Computed values

We ran r²SCAN on PdGeTe [F-43m] and found that its total DOS at the Fermi energy calculated with SOC is 0.13 per eV per atom.

We ran HSE on Mg2Sc2Ni [I4/mmm] and found that its mean atomic volume is 20.1 Å3/atom.

When BiCu3S3 [P2_12_12_1] is calculated with r2SCAN+D3, the formation energy per atom is -0.28 eV/atom. Experiment gives it a formation enthalpy of -209.9 kJ/mol (powder, 298 K, EMF with solid electrolyte).

We ran r²SCAN on Ca5PdZn4 [P4/mmm] and found that its ρλ along the worst axis is 16.0 ×10⁻¹⁶ Ω m².

We ran GGA-PBEsol on Pt10AlGaAs2 [I4/mmm] and found that its elastic stiffness c33 is 281.4 GPa, its elastic stiffness c44 is 84.47 GPa, its isotropic Poisson ratio (VRH) is 0.354, its aggregate compressional wave velocity VP is 4.381 km s⁻¹, its S-wave velocity of the polycrystalline material is 2.081 km s⁻¹ and its θD from elastic constants is 279.7 K.

When LaMg6Ga2 [P4/mmm] is calculated with r²SCAN, the bulk modulus is 49 GPa.

When Sc2MnNi2 [Immm] is calculated with r²SCAN (remark: not the ground state), the total magnetic moment per atom is 0.74 μ_B/atom.

When BeP2 [P2_1/c] (carriers: holes) is calculated with HSE06 with spin-orbit coupling where it matters, at 300 K, the hole density-of-states effective mass (HSE06) is 1.24 m0.

When Fe5In [Cmmm] is calculated with r²SCAN, the DOS within ~0.2 eV of EF is 0.555 states/eV per atom, the spin polarisation of the electronic states near the Fermi level is -39.50 % and the maximum site-projected spin moment is 2.794 Bohr magnetons.

We ran r²SCAN on HfZrPd2Cu2Al2 [P-4m2] and found that its elastic shear modulus is 39.4 GPa, its elastic modulus is 109 GPa, its Poisson's ratio is 0.38, its density ρ is 8.79 g cm⁻³, its K is 155 GPa and its A^U is 1.2.

When InGa2B2P5 [R3m] (at 1.5 GPa) is calculated with HSE, the calculated lowest direct bandgap is 1.086 eV.

We ran r2SCAN+rVV10 with HSE06 band edges on MoSeTe on Mo0.5W0.5Te2 and found that its conduction band offset ΔEc (positive if lower in Mo0.5W0.5Te2) is 0.205 eV.

When C2H2N8O3Pb [C2/c] is calculated with r2SCAN+rVV10, the O 2p electron count per atom (filled states) is 4.7, the barycentre of the filled part of the O 2p band referenced to the valence band edge Ev is -3.53 eV, the N 2p electron count per atom (filled states) is 2.9, the barycentre of the filled part of the N 2p band referenced to the valence band edge Ev is -4.53 eV, the H 1s electron count per atom (filled states) is 0.4 and the barycentre of the filled part of the H 1s band referenced to the valence band edge Ev is -7.11 eV.

We ran r2SCAN shifted to the HSE06 gap on SrRuIrO6 [P312] and found that its no(589 nm) is 4.28 and its RI at 589 nm (along c) is 3.36.

We ran r²SCAN on Sc2PdIn [P4/mmm] and found that its formation energy per atom is -0.67 eV/atom.

When the interface between Pd(111) and LaAlO3(10−14) is calculated with r2SCAN+rVV10 (remark: this method failed a lab check: a work of adhesion's change between two substrates), the work of interfacial separation per unit area is 1.36 J m-2, the work of adhesion (lesser of the work of separation and twice the metal surface energy) is 1.36 J m-2 and the θc is 106 deg.